Calculated properties

| Compound | Space group | Method | Remark | Formation energy [eV per atom] | lab value |
|---|---|---|---|---|---|
| Al7Sc8CoF48 | R-3 | PBE0 | - | -3.88 | - |
| Sn3Pd2 | P63/mmc | HSE06 hybrid DFT | - | -0.53 | - |
| Rh2YB2C | I4/mmm | r2SCAN meta-GGA | - | -0.67 | - |
| Al2Cu3Ti | P4/mmm | r2SCAN meta-GGA | - | -0.25 | - |
| Sr3Al2N4 | C2/c | r2SCAN meta-GGA | - | -1.16 | - |
| Al4Ti2Ta | I4/mmm | optB88-vdW | - | -0.28 | - |
| FeMn5 | Cmmm | r2SCAN meta-GGA | - | 0.04 | - |
| Rb2C3O3N3H | Cmcm | r2SCAN meta-GGA | - | -1.02 | - |
| Pt2Mg | Pnma | r2SCAN meta-GGA | - | -0.70 | - |
| cerium tritelluride | Cmcm | GGA-PBEsol | - | -0.96 | - |
| Sn2Mg2NaK3 | Pm | r2SCAN meta-GGA | - | -0.22 | - |
| SnS | Pnma | HSE06+D3 | - | -0.53 | formation enthalpy -110 kJ/mol, or -0.57 eV/atom (298 K, thermochemical tables) |
| In5P2As3 | I-4m2 | r2SCAN meta-GGA | - | -0.38 | - |
| Pr2H4S | R-3m | r2SCAN meta-GGA | - | -1.14 | - |
| Ga2CuTi2Zr | I4/mmm | r2SCAN+D3(BJ)-ATM | - | -0.39 | - |
| Ni2RhCa2 | Immm | HSE06 hybrid DFT | doubtful: it includes the strain energy of another functional's geometry | -0.21 | - |